intermetallic LaZn5 (P6/mmm) by PBEsol+D3(BJ) => volume 16.6 Å³/atom [experimental value: volume = 18.36 Å³/atom (296 K, diffraction)]
cesium lanthanum gallium sulfide (Cs2LaGaS4) (C2) by HSE06 hybrid DFT => volume 38.2 Å³/atom
cesium calcium chloride (CsCaCl3) (Cmcm) by DFT (PBE) => density 2.85 g/cm³, energy above competing phases 26 meV/atom, cohesive energy 3.69 eV/atom [experimental value: CsCaCl3 (Pm-3m): density = 2.9 g/cm³]
Si2H2Te (Cmcm) by r²SCAN+rVV10 => density 2.97 g/cm³, energy above competing phases 78 meV/atom, cohesive energy 3.31 eV/atom
TiTcS2Br2 (P-1) by HSE06 hybrid DFT => calculated least direct gap 1.49 eV
manganese iron fluoride (Mn2FeF6) (P-31m) by DFT (PBE) => largest atomic moment 4.17 μB, magnetisation 0.61 T, lead of parallel spins over the best other order -68 meV per magnetic atom
BeCdSi2As4 (I-4) by HSE06 hybrid DFT => calculated band gap 1.79 eV
tantalum molybdenum nitride (TaMoN2) (P-6m2) by DFT (PBEsol) => lowest optical phonon at the zone centre (negative if imaginary) 157.0 cm⁻¹, electrons' mean free path at 300 K 3.181 nm
CaBe2Ge2-type LaNi2As2 by phonons alone in r²SCAN, at 300 K => mean free path of electrons at 300 K 6.8 nm
V2MoO8 (Cm), sheet, 2 layers by r²SCAN+rVV10 => cleavage energy 0.54 J/m2
intermetallic TiRuRhIn (P4_2/mmc) by r2SCAN meta-GGA => magnetic moment 0.00 μB/atom
ThCr2Si2-type YIr2Si2 by DFT (PBEsol) => resistivity at 300 K 17.5 μΩ cm